{"compound": "AlGaTe3", "space_group": "Imm2", "system": "1 + 1 superlattice", "method": "DFT-HSE06", "ρ [g cm⁻³]": 4.427, "mean nearest-neighbour distance [Å]": 2.603, "a-axis length [Å]": 7.721, "cell length b [Å]": 7.772, "lattice parameter c [Å]": 11.99, "average distance from Al to its 4 nearest neighbors [Å]": 2.638}
{"compound": "Ca2CoSbO6", "space_group": "P21/m", "method": "r²SCAN+U", "effective mass of electrons along the crystallographic b axis [mₑ]": 5.6}
{"compound": "tetragonal RhNi12Ge3", "space_group": "P4/mmm", "method": "DFT-r2SCAN", "Ni 3d electron count per atom (filled states)": 8.8, "occupied Ni 3d band center relative to the Fermi level [eV]": -2.16, "Rh 4d electron count per atom (filled states)": 8.3, "occupied Rh 4d band center relative to the Fermi level [eV]": -3.31, "Ge 4s electron count per atom (filled states)": 1.5, "occupied Ge 4s band center relative to the Fermi level [eV]": -9.92}
{"compound": "orthorhombic Al3Sr2Ge4", "space_group": "Cmce", "method": "DFT-r2SCAN", "EFG V_zz (Sr) [×10²¹ V/m²]": -1.27, "η_Q(Sr)": 0.55, "absolute value of the nuclear quadrupole coupling constant of strontium [MHz]": 9.37, "max. NQR freq. (Sr) [MHz]": 1.52}
{"compound": "hexagonal Nb6InN3", "space_group": "P6_3/mmc", "method": "DFT-r2SCAN", "calculated electronic band gap [eV]": 0.00}
{"compound": "trigonal Sn2GaBa3O9", "space_group": "P-3m1", "method": "DFT-r2SCAN", "mean atoms-in-molecules (AIM) charge on Ba [e]": 1.58, "mean atoms-in-molecules (AIM) charge on Ga [e]": 2.03, "mean atoms-in-molecules (AIM) charge on Sn [e]": 2.57, "mean atoms-in-molecules (AIM) charge on O [e]": -1.32}
{"compound": "magnesium diboride (10-10) (P6/mmm) on magnesium metavanadate (001) (C2/m)", "method": "r²SCAN+rVV10", "shortest film–substrate distance [Å]": 1.40, "dipole-induced potential shift at the interface [eV]": 0.15}
{"compound": "orthorhombic BiPdSr", "space_group": "Pnma", "method": "r²SCAN+rVV10", "shear modulus μ [GPa]": 29.2, "Young's modulus E [GPa]": 75.8, "ν": 0.30, "ρ [g cm⁻³]": 8.59, "bulk modulus [GPa]": 61.4, "elastic anisotropy index Aᵁ": 0.18}
{"compound": "cubic ThBa2GeO6", "space_group": "Fm-3m", "method": "DFT-r2SCAN", "average volume per atom [A^3/atom]": 14.9}
{"compound": "tetragonal Al5Cu4Mn", "space_group": "P4/mmm", "system": "-0.75% biaxial strain in the (100) plane", "method": "DFT-r2SCAN", "spin polarization around the Fermi energy [%]": -12.71, "maximum local spin moment [μB]": 2.560}
{"compound": "orthorhombic Ti3GeO8", "space_group": "C222", "system": "holes", "method": "r²SCAN+SOC", "thermopower S with 1e+18 carriers/cm³ at 900 K [μV/K]": 872, "thermopower S with 1e+19 carriers/cm³ at 900 K [μV/K]": 674, "thermopower S with 1e+20 carriers/cm³ at 900 K [μV/K]": 476, "thermopower S with 1e+21 carriers/cm³ at 900 K [μV/K]": 282}
{"compound": "orthorhombic MoZrSi", "space_group": "Pnma", "system": "+2% biaxial strain in the (100) plane", "method": "DFT-PBEsol", "average volume per atom [A^3/atom]": 16.9}
{"compound": "rhombohedral Hf3CoTe6", "space_group": "R-3", "method": "DFT-r2SCAN", "shear modulus μ [GPa]": 34, "Young's modulus E [GPa]": 81}
{"compound": "amorphous La0.6Si0.4O1.7 on GaN", "method": "r²SCAN with hybrid band edges", "remark": "a learned potential made the glass; this method failed a lab check: barrier for electrons", "conduction band offset (La0.6Si0.4O1.7 minus GaN) [eV]": 2.568}
{"compound": "a-Zr0.6Al0.4O1.31N0.33 on top of gallium nitride", "method": "r²SCAN with hybrid band edges", "remark": "a learned potential made the glass", "valence band offset (barrier for holes from GaN into Zr0.6Al0.4O1.31N0.33) [eV]": 0.302}
{"compound": "tetragonal MgNaAs", "space_group": "P4/nmm", "system": "temperature: 900, bands: hse06, carriers: holes, doping: 19", "method": "perturbation theory (r²SCAN)", "ion-clamped dielectric constant passed to AMSET": 6.6}
{"compound": "CdBeTe2", "space_group": "I-42d", "system": "F on Te's site", "method": "r²SCAN+rVV10 with HSE06 band edges", "0–0 transition energy for electron capture starting from charge state +1 [eV]": 1.41, "relaxation energy E_rel (electron capture, initial charge +1) [eV]": 0.94, "average phonon energy for electron capture in charge state +1 [meV]": 13, "Huang–Rhys factor S (lower bound, electron capture, q = +1)": 74.0, "classical activation energy for non-radiative electron capture by a centre of charge +1 [eV]": 0.06}
{"compound": "triclinic ordered Ga1.75Al0.25O3", "space_group": "P-1", "system": "silicon replacing gallium (Si_Ga), site 2i at 0.09 0.09 0.7, in the growth that favours it most", "method": "r²SCAN with HSE06 band edges", "defect formation enthalpy with the Fermi energy at midgap [eV]": -0.96}
{"compound": "tetragonal Pd5NbAs", "space_group": "P4/mmm", "method": "DFT-r2SCAN", "bare conduction-electron plasma energy E_p [eV]": 2.70, "lowest bare plasma energy over all polarisations [eV]": 2.09, "position of the lowest plasmon resonance [eV]": 21.16, "Q_LSP (−ε′/ε″) at 633 nm": 0.06, "absorptance averaged over the solar spectrum in the opaque limit [%]": 41, "light transmittance τ_v of a 10 nm layer [%]": 17}
{"compound": "rhombohedral Rb4FrI5", "space_group": "R-3m", "method": "r²SCAN+rVV10 shifted to the HSE06 gap", "refractive index in the long-wavelength limit": 1.70, "high-frequency dielectric constant ε_∞": 2.91, "n(589 nm)": 1.74, "Δn (long-wavelength limit)": 0.003, "Δn at 589 nm": 0.004, "Abbe's number": 27}
{"compound": "monoclinic NbCs2F6", "space_group": "C2/m", "expt.": "NbCs2F6 (P-3m1): volume = 19.50 Å³/atom (293 K, diffraction)", "method": "DFT-r2SCAN", "average volume per atom [A^3/atom]": 19.2}
{"compound": "CaTiF5", "space_group": "C2/c", "method": "r²SCAN+U", "local magnetic moment on Ti [μB]": 0.70}
{"compound": "tetragonal V2Hf6Sr4Ba3Sb2O17", "space_group": "I4/mmm", "method": "DFT-r2SCAN", "ρ [g cm⁻³]": 7.63, "E_coh [eV per atom]": 6.46, "density of states at the Fermi energy [per eV per atom]": 0.214}
{"compound": "tetragonal Al4YLa3", "space_group": "P4/mmm", "method": "DFT-r2SCAN", "compression modulus [GPa]": 54}
{"compound": "yttrium disilicide (10-11) (P6/mmm) on Ta2GaC(0001) (P6_3/mmc)", "method": "r²SCAN+rVV10", "work of separation [J/m^2]": 3.76, "shortest film–substrate distance [Å]": 2.55, "contact potential [eV]": -0.965}
{"compound": "MoVTe4", "space_group": "P-6m2", "system": "-1.5% uniaxial strain along [1-100]", "method": "PBEsol+DMFT", "max. long-lived d moment (PM state) [μB]": 0.770, "highest instantaneous on-site magnetic moment of the d electrons [μB]": 2.008, "quasiparticle mass enhancement 1/Z": 1.739}
{"compound": "tetragonal IrZr2", "space_group": "I4/mcm", "method": "PBEsol+SOC", "plasma frequency [eV]": 3.1, "square root of the mean-square Fermi velocity [×10⁶ m/s]": 0.23, "electron–phonon coupling-weighted log-average phonon energy ħω_log [meV]": 10, "ħω̄_2 [meV]": 12, "product λ⟨ω²⟩ of electron-phonon coupling strength and mean-square phonon energy [meV²]": 250, "phonon energy ħω where cumulative λ(ω) reaches λ/2 [meV]": 9.9}
{"compound": "triclinic Al2MgCa2Si3O12", "space_group": "P1", "method": "DFT-r2SCAN", "ratio of bulk to shear moduli (K/G)": 1.63, "longitudinal wave velocity [km/s]": 8.51, "transverse sound velocity [km/s]": 4.94, "Debye velocity [km/s]": 5.49, "T_Debye [K]": 741, "minimum lattice thermal conductivity κ_min [W m⁻¹ K⁻¹]": 2.1}
{"compound": "triclinic C6H6CeNO8S", "space_group": "P-1", "method": "r²SCAN+rVV10 shifted to the HSE06 gap", "refractive index in the long-wavelength limit": 1.72, "high-frequency dielectric constant ε_∞": 2.96, "n(589 nm)": 1.76, "Δn (long-wavelength limit)": 0.294, "Δn at 589 nm": 0.342, "Abbe's number": 19}
{"compound": "orthorhombic Au2KRbSeS", "space_group": "Amm2", "system": "+1% biaxial strain in the (001) plane, other dimensions held", "method": "DFT-r2SCAN", "static k value": 9.0}
{"compound": "rhombohedral ZrSc2La", "space_group": "R3m", "method": "DFT-r2SCAN", "ε_2^inter(3 eV)": 11, "ε_2^inter(5 eV)": 4.3}
{"compound": "triclinic Mn3Nd2Sb4S12", "space_group": "P-1", "method": "DFT-r2SCAN", "compression modulus [GPa]": 42}